First-principles data

Calculations on Si3N2O3 (Cmcm, orthorhombic) with HSE06 (remark: doubtful: it relaxed to a cell whose proportions differ from the given one's by over 8%) yield a calculated band gap Eg of 4.84 eV.
With r2SCAN+rVV10, we obtain for ordered Rb2.5Li0.5Bi (P6_3/mmc, hexagonal) a calculated band gap Eg of 0.26 eV.
With HSE06, we obtain for KEu2Si4O10F (P2_1/c, monoclinic) a calculated band gap Eg of 2.05 eV.
With HSE06, we obtain for Pb4SnS4Se(010) surface (Imm2, orthorhombic) (8.9 Å thick film) a calculated band gap Eg of 1.21 eV.
With HSE06, we obtain for cadmium diphosphate (Cd2P2O7) (P-1, triclinic) a calculated band gap Eg of 4.70 eV.
With OFR2, we obtain for C2SbO3 (C2/m) a calculated band gap Eg of 2.32 eV.
Calculations on AgCuBi (I4mm, tetragonal) (fixed AgCuIn cell) with HSEsol yield a calculated band gap Eg of 0.00 eV.
Calculations on TiSiC2 (P-4m2, tetragonal) (ε = +2% along [001], all other strain components zero) with evGW0@r2SCAN yield a calculated band gap Eg of 0.93 eV.
With r2SCAN+D3(BJ), we obtain for ordered Ga0.875Al0.125S (P3m1, trigonal) (-1% strain applied along the [11-20] axis) a calculated band gap Eg of 1.72 eV.
Calculations on Ga2Al4N3As3 (Cm, monoclinic) (ε = +1.6% along [100], all other strain components zero) with HSE06 (remark: doubtful: this method may have relaxed the cell to another structure than the given one) yield a calculated band gap Eg of 0.53 eV.
Calculations on Hg5SSe4 (I-4) (on the lattice of Cd5SSe4) with HISS yield a calculated band gap Eg of 0.27 eV.
With HSE06, we obtain for C12H9BrCl2N2O4 (P-1, triclinic) a calculated band gap Eg of 4.08 eV.
Calculations on wurtzite-derived Zn2PN3 with HSE06 yield a calculated band gap Eg of 4.16 eV. In experiments on Zn2PN3 (Cmc21), the band gap is 3.7 eV (powder, diffuse reflectance).
Calculations on ordered GaSe0.25S0.75 (Cm, monoclinic) with HSE06+D3(BJ) yield a calculated band gap Eg of 2.15 eV.
Calculations on Li2SrCdAs2 (P3m1, trigonal) with evGW0 yield a calculated band gap Eg of 1.22 eV.
With HSE12s+SOC, we obtain for InAg2Bi (Pm, monoclinic) (at a pressure of 8 GPa) a calculated band gap Eg of 0.00 eV.